Reported measurements

## UGa2 (P6/mmm, Z = 1, diffraction)
Lab-measured results
cell volume V: 61.55 Å³

## Rb2MnCl4 (K2NiF4 type, I4/mmm, Z = 2, listed as low-temperature structure)
Lab-measured results
cell volume V: 412.6 Å³

## NiSb2 (Pnnm, 6 atoms per cell, diffraction)
Lab-measured results
cell volume V: 114 Å³

## PuCo2 (Cu2Mg type, Fd-3m, 24 atoms per cell, X-ray diffraction)
Lab-measured results
cell volume V: 354.1 Å³